Calculated properties

zinc-blende gallium nitride, at 3 GPa by LDA -> volume 11.4 Å³ per atom [measured: GaN (P63mc) at ambient pressure: volume = 11.52 Å³/atom (diffraction)]